Simulation summary

- Zr4Mn2In5 (P2/m, monoclinic): r²SCAN net magnetic moment μ 0.44 μ_B/atom
- HfScAs (Pmm2, orthorhombic): HSE06 computed band-gap energy 0.00 eV
- indium oxybromide (InOBr) (Pmmn, orthorhombic), conduction-band electrons: HSE06 + spin-orbit coupling max. power factor/τ (T = 300 K) 2.2 ×10¹⁰ W/(m K² s), max. power factor/τ (T = 600 K) 6.0 ×10¹⁰ W/(m K² s), max. power factor/τ (T = 900 K) 11 ×10¹⁰ W/(m K² s)
- Au6ZnGe (I4/mmm, tetragonal): r²SCAN volume 17.5 Å³ per atom
- Ba3In2O6 (I4/mmm, tetragonal): DD-RSH-CAM with spin-orbit coupling computed band-gap energy 3.10 eV; vs experiment: band gap = 2.8 eV (tetragonal, powder)
- Sc3Ni (Cmcm), -4.5% biaxial strain in the (001) plane, other dimensions held: BLYP computed band-gap energy 0.00 eV
- Cu2PdO4 (P-1, triclinic): r²SCAN average phonon frequency 343 1/cm, Debye characteristic temperature from the first moment of the phonon spectrum 658 K, largest phonon DOS gap 0 1/cm, E_ZPE 63.8 meV/atom, isochoric specific heat capacity (298 K) 0.459 J/g·K
- D022 MoNi3 (I4/mmm, tetragonal): WC volume 11.4 Å³ per atom; vs experiment: MoNi3 (Pmmn): volume = 11.90 Å³/atom (diffraction)
- WRu7 (P-6m2, hexagonal): r²SCAN maximum ρλ over the transport axes 8.77 ×10⁻¹⁶ Ω m²
- Cu2CdSnTe1.5S2.5 (I-42m, tetragonal), random substitutional alloy: HSE06 computed Eg (with SOC) 0.78 eV, computed Eg bowing factor 0.51 eV, band gap bowing with SOC 0.32 eV
- ZrNbMn4 (F-43m, cubic), uudd state: GAM net magnetic moment μ 0.00 μ_B/atom
- MnCoSb (P4/nmm): r²SCAN maximum ρλ over the transport axes 18.0 ×10⁻¹⁶ Ω m², transport spin polarization 86 %